PBEsol predicts that Ba3Pb2SnS6 [C2] has a min. optical phonon freq. at Γ (imag. as negative) of 29.84 cm-1, a ⟨ε∞⟩ of 8.483 and a mean long-wavelength refractive index of 2.913.

r2SCAN+rVV10 gives GeSb2Te4 (GST-124) [R3m] (for T = 300 K) a cutoff frequency for 50% of the phonon heat transport of 36 cm-1 and a cutoff frequency for 90% of the phonon heat transport of 87 cm-1.

r2SCAN+SOC gives NiAgAu [P4/nmm] a net spin magnetization of 0.16 T.

r2SCAN+rVV10 with HSE06 band edges predicts that an O_S center in AuPS4 [P-1] (Wyckoff position 2i (0.19, 0.77, 0.48)) has an acceptor ionization energy (0/-1) of 1.85 eV and a (0/-1) acceptor level below the conduction band of 0.02 eV.

GW (G₀W₀@r2SCAN) predicts that delafossite AgScO2 has a calculated Eg of 3.71 eV. Experiment gives AgScO2 (R-3m) an optical gap of 3.8 eV (powder, diffuse reflectance).

r2SCAN+rVV10 gives Cd4SbPBr2 [Pc] a volume of 31.4 A^3/atom.

r2SCAN with HSE06 band edges gives a Zr_i center in Zr2ON2 [P1] (remark: further charges may be stable) a (+4/+3) transition level above the valence band of 1.47 eV, a (+4/+3) transition level below the conduction band of 1.18 eV, a (+3/+2) triple donor level above the valence band of 1.87 eV, a (+3/+2) triple donor level below the conduction band of 0.78 eV, a (+2/+1) double donor level above the valence band of 2.19 eV and a (+2/+1) double donor level below the conduction band of 0.46 eV.

r2SCAN+rVV10 gives Ba3LaO4 [C2/m] a modulus of elasticity in shear of 45 GPa and a Young's modulus E of 114 GPa.

r2SCAN predicts that Mg2ZrRh3 [P-3m1] has a CIELAB lightness of 77, a CIE a* of -1, a colour coordinate b* of 5 and a C*ab of 6.

r2SCAN+rVV10 predicts that Ba2La4As3O2 [I4/mmm] has an ε″ (interband, 0.5 eV) of 16, an ε″ (interband, 0.75 eV) of 14, an ε″ (interband, 1 eV) of 12, an ε″ (interband, 1.25 eV) of 5.0, an ε″ (interband, 1.5 eV) of 5.9 and an ε″ (interband, 2 eV) of 3.5.

rSCAN predicts that TaRh3B [Pm-3m] has a calculated Eg of 0.00 eV.

r2SCAN+SOC predicts that mobile electrons in CaO (burnt lime) [Pm-3m] has a thermoelectric power at 900 K and a carrier density of 1e+18 cm⁻³ of -679 uV/K, a thermoelectric power at 900 K and a carrier density of 1e+19 cm⁻³ of -481 uV/K, a thermoelectric power at 900 K and a carrier density of 1e+20 cm⁻³ of -287 uV/K and a thermoelectric power at 900 K and a carrier density of 1e+21 cm⁻³ of -117 uV/K.

r2SCAN+rVV10 gives C14H14CuN4O8 [P-1] a Cu 3d orbital occupancy per atom of 9.3, a Cu 3d-band center vs. VBM (occupied states) of -2.17 eV, a C 2p orbital occupancy per atom of 2.5, a C 2p-band center vs. VBM (occupied states) of -6.14 eV, an O 2p orbital occupancy per atom of 4.7 and an O 2p-band center vs. VBM (occupied states) of -3.73 eV.

r2SCAN gives Sc4RuPt3 [I4/mmm] an E_form of -1.17 eV/atom.

r2SCAN+rVV10 predicts that AgHI [C2/m] has a ⟨V_Bader⟩(Ag) of 21.5 Å3, a ⟨V_Bader⟩(H) of 9.5 Å3 and a ⟨V_Bader⟩(I) of 43.0 Å3.

r2SCAN predicts that BaSr2CuF8 [P-1] (for T = 300 K) has an a-axis phonon thermal conductivity κph of 1.4 W/mK, a lattice thermal conductivity along [010] of 1.5 W/mK and a lattice thermal conductivity along the c axis of 1.2 W/mK.

r2SCAN shifted to the HSE06 gap predicts that Y3O2(SeO3)2Cl [Pnma] has a long-wavelength index of refraction of 1.85, an optical permittivity ε_opt of 3.43, a n(589 nm) of 1.88, a birefringence in the long-wavelength limit of 0.031, a birefringence at 589 nm of 0.034 and an Abbe number Vd of 43.

r2SCAN gives TmSb [Fm-3m] an E_form of -1.32 eV/atom.

r2SCAN predicts that CdZrWO6 [P42nm] has a cadmium electric field gradient (Vzz) of -5.84 ×10²¹ V/m², an EFG asymmetry (Cd) of 0.84, a zirconium electric field gradient (Vzz) of 3.49 ×10²¹ V/m², an EFG asymmetry (Zr) of 0.81, a Zr quadrupolar coupling constant CQ (absolute value) of 14.9 MHz and a frequency of the uppermost Zr NQR line of 4.06 MHz.

r2SCAN gives Ho3CrB7 [Cmcm] a bulk elastic modulus of 172 GPa.

r2SCAN gives FeNi14Al [Amm2] an electronic DOS at the Fermi energy of 1.05 per eV per atom.

r2SCAN+U gives delafossite AgCrO2 [R-3m] (at 300 K) a size of cubic forces relative to harmonic forces in per cent for classical thermal motion of 15, a 100 × τ_4ph⁻¹/τ_total⁻¹ for heat-carrying modes of 14 and a percent of lattice heat conduction due to interband phonon tunneling of 0.00.

PBEsol predicts that VRuAuZn [F-43m] (remark: doubtful: the cell is unstable against strain in DFT) has an elastic tensor component C11 of 124.2 GPa, an elastic tensor component C12 of 239.8 GPa and an elastic tensor component C44 of 41.86 GPa.

r2SCAN+rVV10 predicts that the Pd(001)/KTaO3(110) (cubic perovskite type) interface (remark: this method failed a lab check: a work of adhesion's change between two substrates) has an ideal work of separation (W_sep) of 1.07 J m⁻², an adhesion energy Wad (capped at twice the metal's surface energy) of 1.07 J m⁻² and a contact angle of 119 °.